Calculated properties

1. Sc2FeAu (No. 123): DFT-r2SCAN ε2^inter(0.5 eV) 18, ε2^inter(0.75 eV) 10, ε2^inter(1 eV) 14, ε2^inter(1.25 eV) 15, ε2^inter(1.5 eV) 16, ε2^inter(2 eV) 13
2. YPd (No. 63): DFT-HSE06 average volume per atom 22.4 Å³ per atom
3. CrFe2As6 (P2/m): DFT-r2SCAN net spin moment 0.00 μB/atom
4. Zr2Ru5InSi2 (No. 127): DFT-r2SCAN ρ × λ (worst axis) 62.9 ×10⁻¹⁶ Ω m²
5. CeEuV2O8 (No. 119): DFT-r2SCAN density of states at the Fermi energy 0.89 per eV per atom
6. WO3 (P-421m), -1.5% biaxial strain in the (001) plane: DFT-HSE06 wavenumber of the lowest-lying optical phonon at the Brillouin zone centre (negative if imaginary) -83.21 cm-1
7. Cu3SiSeS3 (No. 8): DFT-r2SCAN formation energy -0.49 eV atom⁻¹
8. LaY7O12 (No. 15): DFT-HSE06 formation energy -3.68 eV atom⁻¹
9. indium zinc sulfide (No. 111): DFT-HSE06 calculated direct band gap 2.52 eV, calculated SOC-corrected band gap 2.50 eV; vs experimental value: ZnIn2S4 (hexagonal, P63mc): band gap = 2.4 eV (powder, UV-vis diffuse reflectance); ZnIn2S4 (phase not stated): band gap = 2.6 eV (single crystal, photoelectric measurements)
10. Ba2Ag12Al5 (R-3m): DFT-r2SCAN EFG Vzz (Ba) 8.39 ×10²¹ V/m², Ba quadrupolar asymmetry parameter ηQ 0.00, magnitude of the Ba quadrupole coupling constant 47.9 MHz, highest-frequency Ba NQR line 23.9 MHz
11. NbRhGe (No. 62): r2SCAN + spin-orbit coupling (remark: The undoped crystal's own electrons and holes change the coefficient by 10 μV/K or more up to 10²¹ per cm³ at 300 K, up to 10²¹ at 600 K and up to 10²¹ at 900 K, and the second set's often at heavier doping and lower temperature too. Those values hang on the overlap, and on giving electrons and holes the same relaxation time. HSE06 gives these bands no gap) intrinsic electron or hole concentration at 300 K 4.6e+20 cm⁻³, intrinsic electron or hole concentration at 600 K 6.4e+20 cm⁻³, intrinsic electron or hole concentration at 900 K 9.5e+20 cm⁻³
12. triclinic nickel metavanadate: PBEsol+DMFT at 600 K magnetic-ion character at the poorer band edge in DMFT, set to 0 if gapless or if a wide band determines the gap 5 %
13. La2CoNi3Ge4 (No. 115): DFT-r2SCAN ρ × λ (worst axis) 36.5 ×10⁻¹⁶ Ω m²
14. CrCo2Zn (P4/mmm): DFT-r2SCAN number of electrons in occupied 3d states per Cr atom 5.2, centroid of the occupied Cr 3d PDOS (EF = 0) -2.33 eV, number of electrons in occupied 3d states per Co atom 7.8, centroid of the occupied Co 3d PDOS (EF = 0) -2.39 eV, number of electrons in occupied 3d states per Zn atom 10, centroid of the occupied Zn 3d PDOS (EF = 0) -7.29 eV
15. WIr2Pt (No. 40): DFT-r2SCAN second-order elastic constant C44 181 GPa, second-order elastic constant C55 105 GPa, second-order elastic constant C66 136 GPa
16. BiScO4 (No. 65), point defect Cl(O), 4g site (0.31, 0, 0), chemical potentials set by the decomposition products: r2SCAN with HSE06 band edges (remark: further charges may be stable) formation energy at the VBM for charge state 0 3.30 eV